Formula & Space group & Case & measured & Method & Result \\
\hline
K$_{2}$HgO$_{2}$ & No. 139 & - & - & r2SCAN+rVV10 & mean electron effective mass 0.97 electron masses \\
antifluorite disodium telluride & - & +0.8% uniaxial strain along [110] & unstrained Na2Te (Fm-3m): volume = 32.42 Å³/atom (diffraction) & SCAN & volume 32.0 Å³ per atom \\
Li4BaCu3 & P-62m & - & - & DFT (r2SCAN) & formation energy 0.13 eV per atom \\
indium(III) nitride & - & at 20 GPa & InN (wurtzite, P63mc) at ambient pressure: bulk modulus = 144 GPa (X-ray diffraction) & DFT (PBEsol) & bulk modulus 222 GPa \\
LiMg$_{2}$SbTe & No. 156 & - & - & r2SCAN+rVV10 & computed band gap 1.39 eV \\
AuCu3-type YIn$_{3}$ & No. 221 & - & - & DFT (r2SCAN) & bulk modulus 60 GPa \\
KCaF3 & Pm-3m & - & - & DFT (r2SCAN) & lowest optical phonon at the zone centre (negative if imaginary) -39.34 cm⁻¹ \\
Cs$_{2}$AgAlF$_{6}$ & No. 225 & - & - & DFT (r2SCAN) & net magnetic moment 0.00 μB per atom \\
TiCrAs$_{2}$ & No. 164 & - & - & DFT (r2SCAN) & density 6.08 g/cm³; energy above competing phases -2 meV/atom; cohesive energy 4.21 eV/atom; states at Fermi level 0.36 per eV per atom \\
CaNbO3 & Imma & - & - & DFT (r2SCAN) & least plasma energy over polarisations 3.99 eV; share of sunlight that a flat surface absorbs 50 %; transmittance of daylight through a film 200 nm thick 24 % \\
rock-salt strontium monoselenide & - & -2.4% uniaxial strain along [110], other dimensions held & unstrained SrSe (NaCl type, Fm-3m): optical gap = 3.73 eV (300 K, absorption edge) & GW (G₀W₀@PBE) & computed band gap 3.33 eV \\
NaRuAs & No. 129 & - & - & DFT (r2SCAN) & phonon-limited resistivity at 300 K along the best direction in r2SCAN 15.12 μΩ cm; ratio of the highest to the lowest resistivity by direction in r2SCAN 42.06; phonon-limited resistivity at 77 K by Ziman's formula in r2SCAN 3.42 μΩ cm; rise of the phonon-limited resistivity with temperature at 300 K in r2SCAN 0.36 % per K; Drude lifetime of the electrons at 300 K 27.0 fs; plasma energy in r2SCAN 2.84 eV \\